DFT (r2SCAN) run on monoclinic Li2CeHgSe4 (#10) finished: cell volume per atom = 23 Å³/atom
hybrid DFT (HSE06) run on orthorhombic Ca23PbGe4O32 (#65) finished: cell volume per atom = 14 Å³/atom
PET-OMAD-S (machine-learned potential) run on orthorhombic SrRh2B2 (#70) finished: cell volume per atom = 15 Å³/atom [expt.: volume 15.02 Å³/atom (diffraction)]
DFT (r2SCAN) run on orthorhombic Cu2Zn2O3 (#29) finished: cell volume per atom = 12 Å³/atom
MACE-MPA-0 (machine-learned potential) run on TaFe2B (Cmcm) finished: cell volume per atom = 11 Å³/atom
DFT (r2SCAN) run on C15 CaIr2 finished: cell volume per atom = 18 Å³/atom
r2SCAN+U+rVV10 run on trigonal Rb3Hg2MnCl9 (#164) finished: cell volume per atom = 28 Å³/atom
DFT (r2SCAN) run on BeV4Se8 (F-43m) finished: cell volume per atom = 20 Å³/atom
DFT (r2SCAN) run on orthorhombic LaIr2Al3 (#63) finished: cell volume per atom = 18 Å³/atom
hybrid DFT (HSE06) run on monoclinic Hf2ZrN2 (#12) finished: cell volume per atom = 14 Å³/atom
DFT (r2SCAN) run on Ga2Al2NP3 (Cm), +1% biaxial strain in the (100) plane finished: cell volume per atom = 18 Å³/atom
r2SCAN+U+rVV10 run on CsMnI3 (P63/mmc) finished: cell volume per atom = 40 Å³/atom [expt.: volume 40.42 Å³/atom (diffraction)]
DFT (r2SCAN) run on triclinic VBO4 (#2) finished: cell volume per atom = 12 Å³/atom
DFT (r2SCAN) run on orthorhombic Ti2GaSi (#51) finished: cell volume per atom = 15 Å³/atom
r2SCAN+U run on trigonal NiAsO3 (#162) finished: cell volume per atom = 13 Å³/atom
r2SCAN+rVV10 run on monoclinic Cs6Au2I2Cl (#12) finished: cell volume per atom = 54 Å³/atom